DFT results

SnCl2 (C2/m, #12), neutral native tin interstitial (Sn_i), 27-atom cell / rVV10 / computed widest gap in the density of states around EF 1.230 eV / computed highest occupied to lowest unoccupied eigenvalue gap 1.230 eV [lab value: undoped SnCl2 (Pnma): band gap 3.9 eV (300 K, diffuse reflectance)]
Ge5Si7 (Pm, #6) / hybrid DFT (HSE06) / computed widest gap in the density of states around EF 0.942 eV / computed highest occupied to lowest unoccupied eigenvalue gap 0.942 eV
PbC4O4 (I41/amd), neutral O interstitial, 36-atom cell / HISS / computed widest gap in the density of states around EF 3.324 eV / computed highest occupied to lowest unoccupied eigenvalue gap 3.324 eV / total magnetic moment per cell 2 μ_B / maximum local spin moment 1.770 μ_B
ordered Hg0.25Zn0.75S (Pm, #6) / r2SCAN0 / computed widest gap in the density of states around EF 3.137 eV / computed highest occupied to lowest unoccupied eigenvalue gap 3.137 eV
Hf3SnS4Se4 (P3m1, #156) / HSE06+D3(BJ) / computed widest gap in the density of states around EF 1.314 eV / computed highest occupied to lowest unoccupied eigenvalue gap 1.314 eV
B2PSb (R3m, #160), substitutional germanium on the phosphorus site (GeP) (site 2 of 2), 1 in 18 / hybrid DFT (HSE06) / computed widest gap in the density of states around EF 0.914 eV / computed highest occupied to lowest unoccupied eigenvalue gap 0.000 eV
CdIn2O4 (I41/amd), Na substituting for In, 1 in 8 / hybrid DFT (HSE06) / computed widest gap in the density of states around EF 0.842 eV / computed highest occupied to lowest unoccupied eigenvalue gap 0.814 eV / total magnetic moment per cell 2 μ_B / maximum local spin moment 0.480 μ_B
Sc2VAlO6 (R3, #146), substitutional silicon on the aluminum site (Si_Al), 1 in 4 / optPBE-vdW / computed widest gap in the density of states around EF 0.879 eV / computed highest occupied to lowest unoccupied eigenvalue gap 0.025 eV
ZnS (Cm, #8) / DFT (r2SCAN) / computed widest gap in the density of states around EF 2.762 eV / computed highest occupied to lowest unoccupied eigenvalue gap 2.762 eV [lab value: ZnS (phase not stated): band gap 3.8 eV (direct)]
MgZnO2 (Pmm2), neutral O vacancy (site 2 of 6), 32-atom cell / CAM-B3LYP / computed widest gap in the density of states around EF 5.818 eV / computed highest occupied to lowest unoccupied eigenvalue gap 5.818 eV [lab value: Mg0.5Zn0.5O (alloy): band gap 4.5 eV (film, metastable solid solution)]
GaAlPSb (Pm), neutral Sb-on-P antisite (site 3 of 3), 24-atom cell / HSE03 / computed widest gap in the density of states around EF 0.487 eV / computed highest occupied to lowest unoccupied eigenvalue gap 0.487 eV
post-perovskite NaNiF3, neutral fluorine vacancy defect (VF) (site 2 of 2), 30-atom cell / DFT-PBEsol (remark: not the ground state; doubtful: the cell isn't fully relaxed) / computed widest gap in the density of states around EF 0.646 eV / computed highest occupied to lowest unoccupied eigenvalue gap 0.646 eV